Computed values

Task: estimate the r2SCAN+rVV10 result for In3AlSb4 (P-43m).
Answer: energy above hull 6 meV/atom, cohesive energy 3.06 eV/atom, density 5.37 g/cm³ and formation energy with spin-orbit coupling -0.206 eV/atom

Q: What does HSE give for a neutral Pt-on-Ti antisite defect (10-fold site) in Ti₂PtNiSi₂ (R3m, no. 160) (24-atom cell, from the pure elements) (remark: doubtful: it includes the strain energy of another functional's geometry)?
A: The defect formation energy is 3.92 eV.

Task: estimate the r2SCAN+U result for RbZnPuF₆ (Imma, no. 74).
Answer: calculated least direct gap 2.21 eV and calculated band gap with spin-orbit coupling 2.04 eV

Task: estimate the r²SCAN result for the interface of TaSi2(10-10) on Si(001) (remark: an idealized interface; this method failed its lab check).
Answer: electron barrier 0.43 eV and hole barrier 0.35 eV

Task: estimate the r²SCAN result for filled skutterudite PrRu₄P₁₂.
Answer: interband ε2 (0.5 eV) 8.6, interband ε2 (0.75 eV) 13, interband ε2 (1 eV) 6.0, interband ε2 (1.25 eV) 5.0, interband ε2 (1.5 eV) 4.3 and interband ε2 (2 eV) 11

Q: What does r2SCAN+rVV10 with HSE06 band edges give for N on Se's site in K2GeSe3 (P-1) (site 2i at 0.28 0.96 0.47)?
A: The unpaired electrons (charge 0) is 1 and the unpaired electrons (charge -1) is 0.00.

Task: estimate the r²SCAN result for EuMgSi₂O₆ (C2/c, no. 15).
Answer: energy above hull 0.0 meV/atom, cohesive energy 6.17 eV/atom and density 4.73 g/cm³

Task: estimate the SevenNet-0 (machine-learned potential) result for a neutral Ga-on-Ag antisite defect in La₂AgGa₂ (C2/m, no. 12) (30-atom cell, from the pure elements).
Answer: defect formation energy -0.56 eV

Task: estimate the r2SCAN+U result for GaCrO₃ (C2/c, no. 15).
Answer: bulk modulus 192 GPa

Q: What does r²SCAN give for Ti₃Zn (Pm-3m, no. 221)?
A: The shear modulus is 55 GPa and the Young's modulus is 142 GPa.

Task: estimate the HSE06+D3(BJ) result for a sheet of Pd₃NiSe₈ (C2/m, no. 12) (2 layers).
Answer: calculated band gap 0.00 eV

Q: What does HSE give for SrAl2O4 (Ama2)?
A: The calculated band gap is 5.56 eV.
When SrAl2O4 (P21) is measured, the optical gap is 6.5 eV (onset of fundamental absorption in VUV spectra).

Task: estimate the r2SCAN shifted to the HSE06 gap result for RbAg(SeO₄)₂ (C2/m, no. 12).
Answer: refractive index at long wavelengths 2.02, electronic permittivity 4.09, refractive index at 589 nm 2.35, birefringence at long wavelengths 0.451, birefringence at 589 nm 0.902 and onset of direct absorption at 1 per μm 2.18 eV

Task: estimate the r2SCAN+rVV10 with HSE06 band edges result for P21/c La2SiO5(010) on F-43m Li2AgSb(110).
Answer: valence offset (film less substrate) -5.02 eV and conduction offset (film less substrate) 0.56 eV

Task: estimate the r2SCAN+rVV10 result for Ba₂PaAs₃ (C2/m, no. 12).
Answer: calculated least direct gap 1.02 eV and calculated band gap with spin-orbit coupling 0.90 eV

Q: What does r²SCAN give for CoRh₂Ir (I4/mmm, no. 139)?
A: The states at the Fermi level is 0.89 per eV per atom.